With HSE06, we obtain for NaInS2 in P3m1 a cell volume per atom of 23.2 A^3/atom. As measured, NaInS2 (R-3m) has a volume of 20.76 Å³/atom (diffraction).
With r2SCAN, we obtain for Ba2LaAg5S6 in C2/m a cell volume per atom of 24.0 A^3/atom. Measurements on it find a volume of 23.47 Å³/atom (diffraction).